Simulation summary

NiTeSe (No. 156) by r²SCAN+rVV10 -> principal EFG component Vzz at the Ni site 1.21 ×10²¹ V/m², Ni quadrupolar asymmetry parameter ηQ 0.00, magnitude of e²qQ/h at the Ni site 4.75 MHz, highest ν_NQR(Ni) 2.38 MHz, principal EFG component Vzz at the Te site 5.66 ×10²¹ V/m², Te quadrupolar asymmetry parameter ηQ 0.00
L12 Ni3Fe (Pm-3m), +3% biaxial strain in the (111) plane by HSE -> mean density of states in a window of roughly ±0.2 eV centred on EF 0.161 states/eV per atom, spin polarization P close to the Fermi level 64.01 %, highest spin moment of any atom 3.583 μ_B, ΔE vs. the undeformed cell 24.48 meV/atom, average in-plane stress (σxx + σyy)/2 (tensile > 0) 10.75 GPa; vs experimental value: unstrained Ni3Fe (Pm-3m): ordered moment = 2.75 μB (for Fe, neutron diffraction)
Rb2NpIr3O12 (No. 166) by r²SCAN -> average Rb Bader charge 0.92 e, average Np Bader charge 2.82 e, average Ir Bader charge 2.22 e, average O Bader charge -0.94 e
Tm2Ru2Sn (No. 15), (11-1) slab by r²SCAN (remark: on (11−1), next to Ru and Tm) -> dissociation barrier of adsorbed N2 (r2SCAN) 0.99 eV, r²SCAN transition state energy for dissociative chemisorption of N2 -0.79 eV, r2SCAN final-state (FS) energy of N2 split into neighbouring adsorbates -2.09 eV
LaAuBi (No. 166) by r²SCAN+rVV10 -> calculated Eg (with SOC) 0.00 eV
perovskite SrHfS3 (Pnma) by r²SCAN -> D_calc 5.17 g/cc, formation energy ΔEcp relative to the most competing phases 7 meV/atom, E_coh 5.49 eV/atom
Ti4C3 (No. 12) by r²SCAN -> average volume per atom 11.5 A^3/atom
NiIn6Bi2 (P-62m) by r²SCAN+rVV10 (remark: elastically unstable) -> elastic stiffness constant C11 59.6 GPa, elastic stiffness constant C12 71.3 GPa, elastic stiffness constant C13 41.2 GPa, elastic stiffness constant C33 70.2 GPa, elastic stiffness constant C44 14.9 GPa
Sr2Ag2ZrS5 (No. 12) by r²SCAN -> bulk modulus K 67 GPa
AlPO4 (No. 4), -1.2% equibiaxial strain in (001) by HISS -> calculated smallest valence-to-conduction band gap at the same k-point 8.396 eV
ZnSnSeO6 (No. 149) by GGA-PBEsol (remark: doubtful) -> one-third of the trace of the high-frequency dielectric tensor 4.899, mean long-wavelength refractive index 2.213
Sc2Rh5AuB2 (No. 127) by r²SCAN -> ⟨V_Bader⟩(Sc) 10.1 Å3, ⟨V_Bader⟩(Rh) 16.7 Å3, ⟨V_Bader⟩(Au) 18.2 Å3, ⟨V_Bader⟩(B) 7.5 Å3
K2TeS3 (No. 9) by r²SCAN -> lowest zone-center optical phonon frequency (negative if imaginary) 47.55 cm⁻¹, one-third of the trace of the high-frequency dielectric tensor 3.655, mean long-wavelength refractive index 1.912
Ca3CoO6 (No. 225) by SCAN -> highest spin moment of any atom 1.372 μ_B
Ca2MgBiSb (No. 36) by HSE06 + spin-orbit coupling -> conductivity-to-relaxation-time ratio (undoped, a direction, 300 K) 0.0013 ×10¹⁸ per Ω m s, conductivity-to-relaxation-time ratio (undoped, a direction, 600 K) 0.12 ×10¹⁸ per Ω m s, conductivity-to-relaxation-time ratio (undoped, a direction, 900 K) 0.70 ×10¹⁸ per Ω m s, σb/τ (undoped, 300 K) 0.00069 ×10¹⁸ per Ω m s, σb/τ (undoped, 600 K) 0.053 ×10¹⁸ per Ω m s, σb/τ (undoped, 900 K) 0.30 ×10¹⁸ per Ω m s
HfNb3S2 (No. 99) by r²SCAN+rVV10 -> shear modulus G 59 GPa, Young's modulus E 148 GPa
La4Si7 (No. 12), neutral lanthanum vacancy, 8j site at (0.14, 0.25, 0.37), La-rich conditions by r²SCAN -> defect formation enthalpy ΔHf 3.48 eV
Tl2InPaF8 (No. 119) by r²SCAN -> electron effective mass 41.00 mₑ
Ni2IrPt3 (No. 65) by r²SCAN -> magnetization 0.38 T, Fermi-level spin polarization -20 %
4H-ZnS (No. 186), temperature: 300 by r²SCAN -> κL along c at 300 K (r2SCAN-BTE) 30.08 W/m·K; vs experimental value: ZnS (phase not stated): thermal conductivity = 0.27 W/(cm K) (300 K, pulse method)
Sr6Mg2In (No. 69) by r²SCAN -> shear modulus G 11.7 GPa, Young's modulus E 28.7 GPa, Poisson's ratio σ 0.23, D_calc 3.00 g/cc, K 17.7 GPa, universal anisotropic index 0.77
FeAs2 (101) [Pnnm] covered by PbS (100) [Fm-3m] by r²SCAN+rVV10 -> interfacial work of separation 1.00 J/m^2, minimum atom–atom distance between film and substrate 2.53 angstrom, interfacial dipole energy -0.868 eV
EuY2TaO7 (No. 63) by r²SCAN -> distance to the convex hull 0.0 meV/atom, E_coh 7.06 eV/atom, D_calc 7.03 g/cc, formation energy with SOC -3.584 eV/atom
Li2(OH)At (No. 62) by r²SCAN -> average Li Bader charge 0.89 e, average O Bader charge -1.49 e, average H Bader charge 0.55 e, average At Bader charge -0.85 e